Dy12C6I17 (C2/c) by r2SCAN+rVV10 → cell volume per atom 30.4 Å3/atom
RbI(100)/RbTmO₂(0001) stack, lattice match 3 by r2SCAN+rVV10 → W_sep 0.112 J m-2, smallest cross-interface atomic separation 3.94 Å, interface dipole Δ 0.0298 eV
rhombohedral RbTmO₂ (R3̄m, No. 166), Cl replacing O by HSE06 (remark: further charges may be stable; 4f levels left out) → charge-state transition level (+/0) referenced to the VBM 5.12 eV, charge-state transition level (+/0) under the CBM 0.04 eV
monoclinic K₂CeNp₂S₆ (C2/m, No. 12) by r2SCAN+rVV10 → magnetic moment 0.73 μ_B/atom
W3MoSe8 (P-6m2) by r2SCAN+rVV10 → Vzz(Mo) -7.09 ×10²¹ V/m², Mo quadrupolar asymmetry parameter ηQ 0.00, absolute value of eQV_zz/h at the molybdenum nucleus 3.77 MHz, max. NQR freq. (Mo) 1.13 MHz
Bi4Ni2O9 (P21/c) by r2SCAN+U → largest site-resolved magnetic moment 1.68 Bohr magnetons, Js 0.00 T, E(lowest non-FM order) − E(FM) -40 meV per magnetic atom
rhombohedral Sr₂Au₆Zn₃ (R3̄c, No. 167) by r2SCAN → average interband dielectric loss factor ε″ over the 800–2500 nm band 35
tetragonal TiTa₂Al₂ (P4/mbm, No. 127) by r2SCAN → electronic DOS at the Fermi energy 0.55 per eV per atom
amorphous HfO2, interstitial Al by HSE06 (remark: this method missed its lab check; a learned potential made the glass; only 3 of 6 sites gave a value) → site-to-site standard deviation of the vertical transition level (+2 → +3) relative to the valence band maximum 0.36 eV
tetragonal SnSe (tin selenide) (I4/m, No. 87) by r2SCAN+rVV10 → hole effective mass in the ab plane 0.37 mₑ, effective hole mass along the crystallographic c axis 3.5 mₑ [experiment: SnSe (Pnma): hole mass 0.35 m_e (photoemission); SnSe (orthorhombic Pnma (low-temperature phase)): hole mass 0.13 m_e (single crystal, along c, 20 K, ARPES)]
orthorhombic AuAlTe₂ (Ibam, No. 72), temperature: 600, bands: hse06, carriers: electrons, doping: 19 by AMSET without the carriers' screening of phonons (r2SCAN's bands fitted to HSE06's, with spin-orbit coupling) → Seebeck coefficient calculated with AMSET at 600 K and an electron concentration of 10¹⁹ cm⁻³ -228 μV/K, peak n-type thermoelectric power factor S²σ at 600 K from AMSET 12.7 μW/(cm K²), n-type PF_max at 600 K (AMSET, best axis) 15.8 μW/(cm K²), thermoelectric power factor (PF) anisotropy ratio, best/worst axis, with electron doping optimised for the best axis (AMSET, T = 600 K) 1.9, maximum n-type thermoelectric figure of merit at 600 K for an assumed κL 0.55
BeZn2SeTe2 (P63mc) by r2SCAN → lowest zone-center optical phonon frequency (negative if imaginary) 30.45 1/cm